Calculated properties

formula; space group; method; result; experiment
tetragonal Ni6AlGe; No. 123; r2SCAN meta-GGA; "formation energy relative to the convex hull 2 meV per atom; crystal binding energy relative to isolated atoms 4.76 eV atom⁻¹; density of states at the Fermi level 0.66 per eV per atom; band value of the electronic specific heat coefficient 12.56 mJ/(mol K²); density 8.53 g/cm³"; -
C15b YMgNi4; -; r2SCAN meta-GGA; "formation energy relative to the convex hull 0.0 meV per atom; crystal binding energy relative to isolated atoms 4.41 eV atom⁻¹; density of states at the Fermi level 0.60 per eV per atom; band value of the electronic specific heat coefficient 8.52 mJ/(mol K²); density 6.90 g/cm³"; -
BaMgAu4Sn2; R-3m; r2SCAN meta-GGA; "formation energy relative to the convex hull 84 meV per atom; crystal binding energy relative to isolated atoms 3.49 eV atom⁻¹; density of states at the Fermi level 0.32 per eV per atom; band value of the electronic specific heat coefficient 6.00 mJ/(mol K²); density 10.46 g/cm³; formation energy with SOC -0.492 eV atom⁻¹"; -
orthorhombic La3Zn9Al2; No. 71; r2SCAN meta-GGA; "formation energy relative to the convex hull 56 meV per atom; crystal binding energy relative to isolated atoms 2.67 eV atom⁻¹; density of states at the Fermi level 0.51 per eV per atom; band value of the electronic specific heat coefficient 16.8 mJ/(mol K²); density 6.44 g/cm³"; -
monoclinic NiMn2Te3; No. 11; r2SCAN+rVV10; "formation energy relative to the convex hull 38 meV per atom; crystal binding energy relative to isolated atoms 3.63 eV atom⁻¹; density of states at the Fermi level 0.39 per eV per atom; band value of the electronic specific heat coefficient 5.46 mJ/(mol K²); density 6.21 g/cm³; formation energy with SOC -0.405 eV atom⁻¹"; -
monoclinic BaSr3Ag; No. 11; r2SCAN meta-GGA; "formation energy relative to the convex hull 48 meV per atom; crystal binding energy relative to isolated atoms 2.13 eV atom⁻¹; density of states at the Fermi level 0.99 per eV per atom; band value of the electronic specific heat coefficient 11.65 mJ/(mol K²); density 3.42 g/cm³"; -
hexagonal ScCu3Al2; No. 194; r2SCAN meta-GGA; "formation energy relative to the convex hull 36 meV per atom; crystal binding energy relative to isolated atoms 4.18 eV atom⁻¹; density of states at the Fermi level 0.26 per eV per atom; band value of the electronic specific heat coefficient 3.72 mJ/(mol K²); density 5.53 g/cm³"; -
Hf2PtAl3; R-3m; r2SCAN meta-GGA; "formation energy relative to the convex hull 9 meV per atom; crystal binding energy relative to isolated atoms 5.69 eV atom⁻¹; density of states at the Fermi level 0.35 per eV per atom; band value of the electronic specific heat coefficient 4.98 mJ/(mol K²); density 10.42 g/cm³; formation energy with SOC -0.823 eV atom⁻¹"; -
hexagonal V4AuC3; No. 194; r2SCAN meta-GGA; "formation energy relative to the convex hull 61 meV per atom; crystal binding energy relative to isolated atoms 6.13 eV atom⁻¹; density of states at the Fermi level 0.56 per eV per atom; band value of the electronic specific heat coefficient 10.56 mJ/(mol K²); density 8.52 g/cm³; formation energy with SOC -0.518 eV atom⁻¹"; -
tetragonal RhGaAl; No. 107; r2SCAN meta-GGA; "formation energy relative to the convex hull 87 meV per atom; crystal binding energy relative to isolated atoms 4.65 eV atom⁻¹; density of states at the Fermi level 0.28 per eV per atom; band value of the electronic specific heat coefficient 1.98 mJ/(mol K²); density 7.90 g/cm³"; -
Y6IrS5; C2/m; r2SCAN meta-GGA; "formation energy relative to the convex hull 0.0 meV per atom; crystal binding energy relative to isolated atoms 5.93 eV atom⁻¹; density of states at the Fermi level 0.60 per eV per atom; band value of the electronic specific heat coefficient 17.0 mJ/(mol K²); density 5.56 g/cm³; formation energy with SOC -2.048 eV atom⁻¹"; -
tetragonal LuNi2B2C; No. 139; r2SCAN meta-GGA; "formation energy relative to the convex hull 0.0 meV per atom; crystal binding energy relative to isolated atoms 6.16 eV atom⁻¹; density of states at the Fermi level 0.54 per eV per atom; band value of the electronic specific heat coefficient 7.68 mJ/(mol K²); density 8.67 g/cm³"; Sommerfeld coefficient = 20.58 mJ/(mol K²) (at low temperatures, by heat capacity in 9 T, on a polycrystal)
orthorhombic Sr3Zn2Sn7; No. 65; r2SCAN meta-GGA; "formation energy relative to the convex hull 76 meV per atom; crystal binding energy relative to isolated atoms 2.99 eV atom⁻¹; density of states at the Fermi level 0.33 per eV per atom; band value of the electronic specific heat coefficient 9.2 mJ/(mol K²); density 6.06 g/cm³; formation energy with SOC -0.394 eV atom⁻¹"; -
TiNbGe; I4/mmm; r2SCAN meta-GGA; "formation energy relative to the convex hull 46 meV per atom; crystal binding energy relative to isolated atoms 5.58 eV atom⁻¹; density of states at the Fermi level 0.53 per eV per atom; band value of the electronic specific heat coefficient 3.78 mJ/(mol K²); density 6.97 g/cm³"; -
cubic Hf3Ta3N; No. 227; r2SCAN meta-GGA; "formation energy relative to the convex hull 103 meV per atom; crystal binding energy relative to isolated atoms 7.32 eV atom⁻¹; density of states at the Fermi level 0.89 per eV per atom; band value of the electronic specific heat coefficient 14.63 mJ/(mol K²); density 14.8 g/cm³; formation energy with SOC -0.501 eV atom⁻¹"; -
Y2NiOs3; R-3m; r2SCAN meta-GGA; "formation energy relative to the convex hull 0.0 meV per atom; crystal binding energy relative to isolated atoms 6.57 eV atom⁻¹; density of states at the Fermi level 0.51 per eV per atom; band value of the electronic specific heat coefficient 7.14 mJ/(mol K²); density 12.96 g/cm³; formation energy with SOC -0.374 eV atom⁻¹"; -